{"compound": "aluminum tin sulfide Al₂SnS₄", "space_group": "I422, #97", "method": "r2SCAN", "density [g/cm³]": 3.15, "energy above competing phases [meV/atom]": 58, "cohesive energy [eV/atom]": 4.17}
{"compound": "minrecordite (ZnCaC₂O₆)", "method": "PBEsol", "elastic Debye temperature [K]": 514.1}
{"compound": "ZrNiPt₂ intermetallic", "space_group": "I4/mmm, #139", "method": "phonons alone in r2SCAN, at 300 K", "mean free path of electrons at 300 K in r2SCAN [nm]": 11.1}
{"compound": "lithium copper nitride Li₂CuN", "space_group": "Cmcm, #63", "method": "HSE06", "calculated band gap [eV]": 0.63}
{"compound": "CaSnSiS4", "space_group": "Pnma", "method": "r2SCAN+rVV10", "volume [Å³/atom]": 25.0}
{"compound": "CsBiF6", "space_group": "Fm-3m", "method": "PBE", "net magnetic moment [μB/atom]": 0.00}
{"compound": "RbO3Cl", "space_group": "R3m", "method": "SevenNet-l3i5+D3(BJ) (machine-learned potential)", "formation energy [eV/atom]": -0.84, "observed": "formation enthalpy = -0.8134 eV/atom (298 K)"}
{"compound": "gamma-MoC", "space_group": "P-6m2, #187", "system": "at 10 GPa", "method": "PBEsol", "remark": "without LO-TO splitting", "highest zone-center phonon frequency [cm-1]": 633}
{"compound": "GeS", "space_group": "P2₁3, #198", "method": "r2SCAN+rVV10", "static dielectric constant": 15.6, "observed": "GeS (Pnma): static permittivity = 25.1 (along c)"}
{"compound": "rhombohedral Sb", "system": "ε_biax = -2% in the (0001) plane", "method": "PET-OMAD-S (machine-learned potential)", "volume [Å³/atom]": 29.2, "observed": "unstrained Sb (R-3m): volume = 29.99 Å³/atom (78 K, diffraction)"}
{"compound": "Ca₃SrSi₂O₈", "space_group": "P-3m1, #164", "method": "r2SCAN", "volume [Å³/atom]": 14.5}
{"compound": "zirconium beryllium silicide ZrBeSi", "space_group": "P6₃/mmc, #194", "method": "PBE", "bulk modulus [GPa]": 140}
{"compound": "rock salt BaSe", "system": "ε_biax = +2% in the (001) plane", "method": "SevenNet-0+D3(BJ) (machine-learned potential)", "energy relative to the unstrained cell [meV/atom]": 8.156, "mean in-plane stress, positive in tension [GPa]": 1.730}
{"compound": "chalcopyrite AlAgTe₂", "method": "PBEsol", "elastic constant C33 [GPa]": 62.71, "elastic constant C44 [GPa]": 23.80, "highest zone-centre vibration of the computed cell [cm⁻¹]": 311.9, "Poisson's ratio (Hill average)": 0.343, "longitudinal speed of sound in a polycrystal [km/s]": 3.687, "transverse speed of sound in a polycrystal [km/s]": 1.803}
{"compound": "CaSiN₂", "space_group": "Pna2₁, #33", "method": "r2SCAN", "shear modulus [GPa]": 71, "Young's modulus [GPa]": 183}
{"compound": "Be₂Ba₂O₃Te", "space_group": "R32, #155", "method": "PBE", "formation energy [eV/atom]": -2.49}